First-principles data

With r²SCAN, we obtain for Sc6Ag2CO [Fm-3m] an atomic volume of 17.7 A^3/atom.
With r2SCAN+rVV10, we obtain for In4Se3 [Pnnm] an atomic volume of 27.7 A^3/atom.
When CsCdCl3 (Pm-3m) is measured, the volume is 28.12 Å³/atom (diffraction). Calculations on cubic CsCdCl₃ [Pm3̄m] with GGA-PBEsol yield an atomic volume of 28.1 A^3/atom.
With SCAN+rVV10, we obtain for tetragonal ScSbTe [P4/nmm] an atomic volume of 25.2 A^3/atom.
Calculations on rhombohedral Na₃LiU₃Se₈ [R3̄m] with r2SCAN+rVV10 yield an atomic volume of 26.6 A^3/atom.
Calculations on monoclinic Mg₃Sc₄S₈ [C2/m] with r²SCAN yield an atomic volume of 18.8 A^3/atom.
With r²SCAN, we obtain for TaGaC [P4/nmm] an atomic volume of 14.0 A^3/atom.
Calculations on tetragonal AlB₂N₂P [I4̄m2] (uniaxially strained by -1.5% along [001]) with PET-OMAD-S (machine-learned potential) yield an atomic volume of 9.3 A^3/atom.
Calculations on tetragonal Li₄OBr₂ [I4/mmm] (uniaxially strained by +2.25% along [110]) with LAK yield an atomic volume of 15.5 A^3/atom.
Calculations on tetragonal Zn₂SiS₄ [I4̄] with r2SCAN+rVV10 yield an atomic volume of 19.6 A^3/atom.
Calculations on monoclinic CsRb₂AlS₃ [C2/m] with r2SCAN+rVV10 yield an atomic volume of 31.5 A^3/atom.
Calculations on tetragonal Pd₂CuIn [P4/mmm] ((110) biaxial strain, ε = +1%) with PET-OMat-S (machine-learned potential) yield an atomic volume of 15.9 A^3/atom.
With MEAM (force field), we obtain for cubic PtCu₃ [Pm3̄m] (uniaxially strained by -1.5% along [110]) an atomic volume of 12.7 A^3/atom.
Calculations on hexagonal ZrAuGa [P6₃/mmc] with mBEEF yield an atomic volume of 18.0 A^3/atom.
Calculations on monoclinic SbNH₃F₆ [C2/c] with r2SCAN+rVV10 yield an atomic volume of 10.4 A^3/atom.
Calculations on KInO2 [R-3m] with r²SCAN yield an atomic volume of 16.9 A^3/atom.